Simulation summary

Formula	Space group	System	Functional	Remark	Result	measured
CsPO3	Pnma	holes	HSE06 with spin–orbit coupling	The holes are so heavy that they may hop rather than move in bands, which the calculation assumes	Seebeck coefficient at 600 K (doping 1e+18 per cm³) 811 μV/K; Seebeck coefficient at 600 K (doping 1e+19 per cm³) 613 μV/K; Seebeck coefficient at 600 K (doping 1e+20 per cm³) 415 μV/K; Seebeck coefficient at 600 K (doping 1e+21 per cm³) 219 μV/K	-
Fe2AlGe	Fm-3m	neutral Ge vacancy, Ge-rich	DFT-r2SCAN	ends as Fe on Ge's site beside a vacancy of Fe	unrelaxed formation energy 2.36 eV; change of net moment 0.4 μB	-
SnP<sub>2</sub>Se<sub>6</sub>	R3	-	r2SCAN and r2SCAN+rVV10	-	refractive indices for light polarised (across c) 3.046; refractive indices for light polarised (along c) 2.483	-
Hg2SnGeP4	I-4	-	DFT-PBEsol	-	bulk modulus 70 GPa	-
Lu2Os2Si2C	C2/m	-	DFT-r2SCAN	-	field gradient Vzz (Lu) -5.96 ×10²¹ V/m²; quadrupole coupling size (Lu) 503 MHz; highest NQR line (Lu) 108 MHz; field gradient Vzz (Si) 3.23 ×10²¹ V/m²; field gradient's asymmetry (Si) 0.85	-
RbSr<sub>2</sub>SbO<sub>5</sub>	Immm	-	DFT-r2SCAN	-	quadrupole coupling size (Sr) 37.5 MHz; highest NQR line (Sr) 6.17 MHz; field gradient Vzz (Sb) 16.5 ×10²¹ V/m²; field gradient's asymmetry (Sb) 0.36; quadrupole coupling size (Sb) 217 MHz; highest NQR line (Sb) 63.5 MHz	-
Mg<sub>8</sub>Pd<sub>2</sub>Ga	Cm	-	DFT-r2SCAN	-	interband ε2 (0.5 eV) 146; interband ε2 (0.75 eV) 67; interband ε2 (1 eV) 37; interband ε2 (1.25 eV) 29; interband ε2 (1.5 eV) 27; interband ε2 (2 eV) 21	-
Sc<sub>2</sub>Fe<sub>3</sub>Ru	P6<sub>3</sub>/mmc	-	DFT-r2SCAN	-	wavelength (dip in reflectance) 460 nm; reflectance (dip in reflectance) 50 %	-
L12 Pt3Sn	Pm-3m	-	DFT-HSE06	-	formation energy -0.55 eV/atom	formation enthalpy = -200 kJ/mol (at 298 K, by direct calorimetry)
Mg<sub>2</sub>Ir<sub>5</sub>ZnP<sub>2</sub>	P4/mbm	193Ir Mössbauer spectrum	DFT-r2SCAN	-	mean isomer shift against Ir metal -0.61 mm/s	-
cubic trihafnium tetranitride	I-43d	no spin	DFT-r2SCAN	-	formation energy -1.79 eV/atom	-
Zr4ZnGeC2	P-6m2	-	DFT-r2SCAN	-	absorption of a small sphere in water (400 to 700 nm) 16 μm²/μm³; absorption of a small sphere in water (700 to 1350 nm) 7.1 μm²/μm³	-
wolframite-type gallium orthotantalate	P2/c	+2.4% biaxial strain in the (001) plane, other dimensions held	MACE-MPA-0+D3(BJ) (machine-learned potential)	-	lowest optical phonon at the zone centre (negative if imaginary) 94.91 cm⁻¹	-
Sr<sub>2</sub>Ni(SeO<sub>3</sub>)<sub>2</sub>Cl<sub>2</sub>	P2<sub>1</sub>/c	-	DFT-HSE06	-	calculated band gap 5.00 eV	-
Cs<sub>2</sub>RbPuCl<sub>6</sub>	P2<sub>1</sub>/c	-	r2SCAN+U	-	other spins edge below the valence band top 1.98 eV; other spins edge above the conduction band bottom 1.67 eV	-
HgCd<sub>2</sub>O<sub>3</sub>	R-3m	-	DFT-r2SCAN	without LO-TO splitting	highest zone-center phonon 659 cm-1	-
Ta<sub>4</sub>Fe<sub>3</sub>	P6/mmm	-	r2SCAN with spin–orbit coupling	-	magnetic anisotropy constant -2.11 MJ/m³; magnetic anisotropy energy -0.46 meV per magnetic atom; spin magnetisation 0.54 T	-
Zn2SiO5	Imm2	electrons	HSE06 with spin–orbit coupling	-	highest power factor over relaxation time (300 K) 3.0 ×10¹⁰ W/(m K² s); highest power factor over relaxation time (600 K) 8.2 ×10¹⁰ W/(m K² s); highest power factor over relaxation time (900 K) 15 ×10¹⁰ W/(m K² s)	-
Cr<sub>2</sub>CoAl<sub>3</sub>	P4/mmm	-	HISS	not the ground state; doubtful: it relaxed to a cell whose proportions differ from the given one's by over 8%	lowest optical phonon at the zone centre (negative if imaginary) 139.5 cm⁻¹	-
Y<sub>3</sub>PdAl<sub>3</sub>Sn<sub>2</sub>	P-62m	-	DFT-r2SCAN	-	permittivity at 633 nm (ε1) 4.5; permittivity at 633 nm (ε2) 19	-
NiSiAsP<sub>2</sub>	Cm	-	DFT-r2SCAN	-	formation energy -0.24 eV/atom	-
NaLaZn2As2O	P4/nmm	temperature: 300	Boltzmann equation in PET-MAD, on a structure that the potential relaxed and DFT didn't	-	mean lattice thermal conductivity at 300 K by the Boltzmann equation in a learned potential 3.43 W/(m K); lattice thermal conductivity in its best direction at 300 K by the Boltzmann equation in a learned potential 4.50 W/(m K); lattice thermal conductivity in its worst direction at 300 K by the Boltzmann equation in a learned potential 1.27 W/(m K); ratio of the best direction's lattice thermal conductivity to the worst's at 300 K by the Boltzmann equation in a learned potential 3.54; mean lattice thermal conductivity with one isotope of each element at 300 K by the Boltzmann equation in a learned potential 3.45 W/(m K); mean width of the phonons, as a share of their frequency, at 300 K by the Boltzmann equation in a learned potential 2.30 %	-
Li2ScInS4	P2/m	-	DFT-r2SCAN	-	mean Bader charge (Li) 0.91 e; mean Bader charge (Sc) 1.90 e; mean Bader charge (In) 1.47 e; mean Bader charge (S) -1.30 e	-
Nb<sub>2</sub>VCo<sub>9</sub>	P4/mmm	-	r2SCAN with spin–orbit coupling	-	spin magnetisation 0.46 T	-